Computed values

## Na₂PdH₆ [Fm-3m]
hybrid DFT (HSE06) results
theoretical band gap Eg: 3.85 eV

## GeSi₇ [Cm], under biaxial strain of -1.6% in the (010) plane
MACE-MPA-0 (machine-learned potential) results
volume: 20.3 A^3/atom

## SrY₂PdO₅ [P4/mbm]
hybrid DFT (HSE06) results
theoretical band gap Eg: 4.03 eV

## CsSnICl₂ [P2₁/m]
r2SCAN+rVV10 results
theoretical direct band gap with SOC: 2.48 eV

## As₂TeSe₂ [R3m]
r2SCAN+rVV10 and r2SCAN results
Fröhlich α (holes): 0.493
hole polaron stabilization energy: 9.3 meV
hole-polaron mass m_pol: 0.32 m0
averaged LO-phonon energy ELO: 19 meV

## HoP₃O₉ [Cc]
DFT (r2SCAN) results
remark: 4f levels left out
E above hull: 0.0 meV atom⁻¹
mass density: 3.52 g/cm^3

## Cs₂Co₂Mo₃O₁₂ [P2₁2₁2₁]
r2SCAN+U results
shortest Mo–O bond length: 1.76 Å
shortest Co–O bond length: 2.07 Å
shortest Cs–O bond length: 3.12 Å

## 2H-YCuO₂ [P6₃/mmc], Oᵢ, at the chemical potential limit most favorable to the defect
r2SCAN with HSE06 band edges results
remark: further charges may be stable
formation energy with the Fermi level at midgap: 0.29 eV

## CaLa₂Te₂ [P4/mbm]
r2SCAN+rVV10 results
volume: 32.1 A^3/atom

## TiTa₅C₃ [C2/m]
DFT (r2SCAN) results
theoretical band gap in the presence of spin-orbit coupling: 0.00 eV

## Hg₂P₃Cl [C2/c], O_Cl
r2SCAN with HSE06 band edges results
ZPL energy for electron capture by the 0 charge state: 1.04 eV
lattice relaxation energy for electron capture by the 0 charge state: 0.34 eV
mean phonon energy of the q → q − 1 electron-capture transition with q = 0: 20 meV
classical barrier for electron capture by multiphonon emission at a center of charge 0: 0.37 eV
luminescence band maximum for radiative capture of an electron by the defect with charge 0: 0.70 eV
emission FWHM at 300 K for electron capture in charge state 0: 0.32 eV

## SrCa2Si6 [C2/m]
DFT (r2SCAN) results
R(450 nm): 40 %
R(550 nm): 45 %
R(633 nm): 43 %
R(650 nm): 43 %

## Im-3m Ta(110) on I41md NbAs(001)
r2SCAN+rVV10 results
shortest film–substrate distance: 2.54 Å

## ThCoGeN [P4/nmm]
DFT (r2SCAN) results
N(EF) including spin-orbit coupling: 0.29 per eV per atom

## InZn [Pmmn]
DFT (PBEsol) results
remark: doubtful
unit-cell edge length a: 3.356 Å
cell parameter along the b axis: 5.263 Å

## molybdenum sulfoselenide [P-3m1], F_Se
hybrid DFT (HSE06) results
(+/0) charge transition level above the VBM: 0.36 eV
(+/0) charge transition level below the CBM: 0.90 eV

## In₂NpBr₄Cl₂ [C2/m]
r2SCAN+rVV10 results
volume: 32.4 A^3/atom

## SrAu2GaAl [I-4m2]
MACE-MPA-0 (machine-learned potential) results
polycrystalline shear modulus in the Voigt-Reuss-Hill approximation: 20.69 GPa
Young's modulus (Voigt–Reuss–Hill average): 55.71 GPa
c11: 83.90 GPa
c12: 37.99 GPa
c13: 55.02 GPa
c33: 85.93 GPa

## NaLiCaBr4 [Pnma]
an estimate of Ce³⁺'s light (PBEsol ΔSCF and a learned potential's force constants) results
predicted Stokes shift ΔS of the Ce³⁺ activator: 0.16 eV
predicted full width at half maximum of each of the two Ce³⁺ emission sub-bands at 300 K: 153 meV

## BaBPO5 [P3221], at 600 K
DFT (r2SCAN) results
frequency ω at which the normalized cumulative κL reaches 50%: 70 cm-1
frequency ω at which the normalized cumulative κL reaches 90%: 674 cm-1

## Mg3NiPd2In3 [P-62m]
DFT (r2SCAN) results
ρλ product along the least favorable axis: 13.4 ×10⁻¹⁶ Ω m²

## YHfF7 [P21], holes
HSE06 + spin-orbit coupling results
remark: The holes are so heavy that they may hop rather than move in bands, which the calculation assumes
Seebeck coefficient at 300 K and a carrier concentration of 1e+18 cm⁻³: 756 μV K⁻¹
Seebeck coefficient at 300 K and a carrier concentration of 1e+19 cm⁻³: 557 μV K⁻¹
Seebeck coefficient at 300 K and a carrier concentration of 1e+20 cm⁻³: 358 μV K⁻¹
Seebeck coefficient at 300 K and a carrier concentration of 1e+21 cm⁻³: 154 μV K⁻¹

## CaAuAl [P4/nmm]
r2SCAN+SOC results
volume: 21.9 A^3/atom

## Cu₃NiO₅ [C2/m]
r2SCAN+U results
ΔHf: -0.76 eV per atom